First-principles data

formula, symmetry, system, method, remark, result, lab value
CaCo2Cl6, "C2/m, no. 12", -, r2SCAN+U+rVV10, -, hull distance 90 meV atom⁻¹; D_calc 2.61 g/cc, -
Hf6NiGa2, "P-62m, no. 189", -, r2SCAN meta-GGA, -, Ga quadrupolar coupling magnitude 39.2 MHz; highest ν_NQR(Ga) 19.6 MHz, -
CuAsO4, C2/m, Cu vacancy, r2SCAN+rVV10 with HSE06 band edges, -, transition level ε(3+/2+) measured from the VBM 0.40 eV; transition level ε(3+/2+) measured down from the CBM 1.75 eV; transition level ε(2+/0) measured from the VBM 0.82 eV; transition level ε(2+/0) measured down from the CBM 1.33 eV, -
AgRh(SO4)2, "C2/m, no. 12", -, r2SCAN meta-GGA, -, slope of Eg versus pressure 7.3 meV/GPa; calculated ∂Eg/∂(ln V) -0.34 eV; calculated volume deformation potential of the minimum direct band gap -0.27 eV; hydrostatic bulk modulus 45.7 GPa, -
Y6Ir2AuTe3, "C2/m, no. 12", -, r2SCAN+rVV10, -, ρ × λ (worst axis) 32.2 ×10⁻¹⁶ Ω m², -
P-3m1 CaO2H2(0001) on P63/mmc GaS(0001), -, -, r2SCAN+rVV10 with HSE06 band edges, -, barrier height for holes going from the film to the substrate -0.0333 eV; barrier height for electrons going from the substrate to the film 3.83 eV, -
La3AlO, "Pm-3m, no. 221", -, r2SCAN+rVV10, -, Raman scattering efficiency of the most intense mode 0 ×10⁻⁹ per cm per sr; spectrally integrated Raman efficiency (all bands) 0 ×10⁻⁹ per cm per sr, -
Rb5TlCl6, C2/m, -, r2SCAN+rVV10, -, centroid of the Rb-projected phonon DOS 76 cm-1; centroid of the Tl-projected phonon DOS 42 cm-1; centroid of the Cl-projected phonon DOS 117 cm-1, -
CsRbAuF6, "Cm, no. 8", (010) plane strained biaxially by +3%, PET-MAD-S 1.6 (machine-learned potential), without LO-TO splitting, highest optical phonon frequency at Γ 579 cm-1, -
gittinsite (CaZrSi2O7), -, free carriers (electrons), r2SCAN + spin-orbit coupling, -, thermoelectric power (TEP) at room temperature with doping of 1e+18 per cubic centimetre -670 uV/K; thermoelectric power (TEP) at room temperature with doping of 1e+19 per cubic centimetre -472 uV/K; thermoelectric power (TEP) at room temperature with doping of 1e+20 per cubic centimetre -281 uV/K; thermoelectric power (TEP) at room temperature with doping of 1e+21 per cubic centimetre -118 uV/K, -
Ba2Pd6GaSb, "R-3m, no. 166", -, r2SCAN meta-GGA, -, formation energy per atom -0.66 eV atom⁻¹, -
HfZr2Bi, "I-4, no. 82", -, r2SCAN meta-GGA, -, ρ × λ (worst axis) 64.1 ×10⁻¹⁶ Ω m², -
Rb2Si4O9, "P63/m, no. 176", -, r2SCAN meta-GGA, -, shear modulus of elasticity 71.3 GPa; modulus of elasticity in tension 173 GPa; transverse contraction ratio 0.21; D_calc 3.77 g/cc; hydrostatic bulk modulus 98.1 GPa; universal anisotropy factor AU 0.26, "Rb2Si4O9 (amorphous): shear modulus = 18.2 GPa, density = 2.862 g/cm³"
CuSn2, Pnma, -, r2SCAN meta-GGA, -, formation energy per atom 0.12 eV atom⁻¹, -
TlAgHg2S4, "I-42m, no. 121", -, r2SCAN+rVV10, -, DOS at EF with SOC 0.002 per eV per atom, -
Pt2Ni2GeSi, P4mm, -, r2SCAN meta-GGA, -, density of states within about 0.2 eV of the Fermi energy 0.121 states/eV per atom; ħω_p (directional average) 3.626 eV; in-plane Drude plasma frequency 3.806 eV; unscreened plasma frequency along c 3.238 eV; ρ × λ (directional average) 29.14 10⁻¹⁶ Ω m²; ρ0λ within the basal plane 26.46 10⁻¹⁶ Ω m², -
Sr4BiNTe, "I4mm, no. 107", evaluated at temperature T = 300 K, r2SCAN+rVV10, -, "lattice thermal conductivity along the a axis 2.3 W/mK; κph ∥ b 2.3 W/mK; κL,c 1.2 W/mK", -
SrAg2Te2, "P-3m1, no. 164", -, r2SCAN + spin-orbit coupling, -, undoped Seebeck coefficient at 600 K -582 uV/K; undoped Seebeck coefficient at 900 K -371 uV/K, -
TaRuAs, "Pnma, no. 62", Mössbauer signal from 99Ru nuclei, r2SCAN meta-GGA, -, δ(Ru) relative to metallic Ru -0.51 mm/s; Mössbauer quadrupole coupling of ruthenium 0.05 mm/s; principal component of the electric field gradient at the ruthenium site 0.67 ×10²¹ V/m²; EFG asymmetry parameter η at the Ru site 0.96, -
Te3Cl2, "P21/c, no. 14", -, r2SCAN+rVV10, -, elastic tensor component C11 30.9 GPa; elastic tensor component C12 7.3 GPa; elastic tensor component C13 10.1 GPa; elastic tensor component C22 56.8 GPa; elastic tensor component C23 11.0 GPa; elastic tensor component C33 33.7 GPa, -
CaCdFeF6, "P42nm, no. 102", -, HSE06 hybrid DFT, -, maximum magnitude of the atomic-sphere moment μ(Fe) 3.49 μB, -
M'-type YTaO4, -, -, GW (G₀W₀@r2SCAN), -, calculated min. direct gap 6.74 eV; quasiparticle weight at the valence band maximum 0.77; quasiparticle residue at the bottom of the conduction band 0.82; calculated band gap including spin-orbit coupling 6.28 eV; calculated min. direct gap (incl. SOC) 6.71 eV, "band gap = 5.1 eV (powder, absorption edge and luminescence excitation); YTaO4 (C2/c): band gap = 5.0 eV (transmittance)"
Ba3P4(010) covered by Mg2Ge(111), -, -, r2SCAN+rVV10, -, ideal work of separation (W_sep) 0.657 J/m^2; minimum atom–atom distance between film and substrate 2.50 Å; interface dipole potential step ΔV 0.641 eV, -
PtAsO4, "I41md, no. 109", -, r2SCAN meta-GGA, -, incompressibility 203 GPa, -